First-principles data

## In3UCl7 (space group Cm, #8)
r²SCAN+U results
effective electron mass at 5° to the a direction: 2.7 m0
effective mass of electrons at an angle of 5° to the normal of the ab plane: 15 m0
effective electron mass in the b direction: 22 m0

## KY2CuS4 (space group Cmcm), holes
r²SCAN with spin–orbit coupling results
remark: The undoped crystal's own electrons and holes change the coefficient by 10 μV/K or more up to 10¹⁸ per cm³ at 900 K, and the second set's often at heavier doping and lower temperature too. Those values hang on the gap, and on giving electrons and holes the same relaxation time. r2SCAN usually makes a gap too narrow
thermopower at 900 K for a doping level of 1e+18 cm⁻³: 669 uV/K
thermopower at 900 K for a doping level of 1e+19 cm⁻³: 532 uV/K
thermopower at 900 K for a doping level of 1e+20 cm⁻³: 338 uV/K
thermopower at 900 K for a doping level of 1e+21 cm⁻³: 170 uV/K

## BaCaMgAs2 (space group Cmc21, #36)
r²SCAN+rVV10 results
elastic stiffness C44: 25.0 GPa
elastic stiffness C55: 33.4 GPa
elastic stiffness C66: 43.4 GPa

## K2LiTbCl6 (space group P21/c)
r²SCAN+rVV10 results
remark: 4f levels left out
distance to the convex hull: 25 meV/atom
crystal density: 2.94 g/cc

## CoPd2Te2 (space group Ibam), (110) surface, ending in Pd over Te
r²SCAN results
Pd surface-atom displacement along the outward normal, referenced to the slab center: -0.23 Å

## CdSSe (Se fraction 0.8125)/InPSb (Sb fraction 0.25) grown on GaSb(110)
HSE06 with spin–orbit coupling results
remark: this method failed a lab check: barrier for electrons
conduction band lineup (second layer measured from the first layer): 0.0297 eV

## Au6InGa2 (space group C2/c)
r²SCAN results
maximum ρλ over the transport axes: 17.4 ×10⁻¹⁶ Ω m²

## monoclinic Cu2SiS3 (space group Cc), at 300 K
r²SCAN results
frequency below which phonons contribute 50% of κ_L in 100 nm grains: 48 1/cm
frequency below which phonons contribute 90% of κ_L in 100 nm grains: 157 1/cm

## TlFe2Se2 (space group Cmcm)
r²SCAN results
m_e*[001]: 1.6 m0
effective electron mass in the b direction: 3.0 m0
electron effective mass along the a axis: 3.6 m0

## rhombohedral Sb(0001)/body-centered tetragonal In(101) interface
r²SCAN+rVV10 results
ideal work of separation (W_sep): 0.595 J/m2
shortest film–substrate distance: 3.04 Å
contact potential: 0.383 eV

## WSbS5 (space group C2/c, #15)
GGA-PBEsol results
atomic volume: 21.7 Å³ per atom

## GeO2 (space group Pbca, #61)
r²SCAN results
remark: without LO-TO splitting
highest-frequency Γ mode without LO–TO splitting: 852 1/cm
experiment: GeO2 (rutile-type, P42/mnm): highest zone-centre phonon 873 cm⁻¹ (300 K, micro-Raman spectroscopy)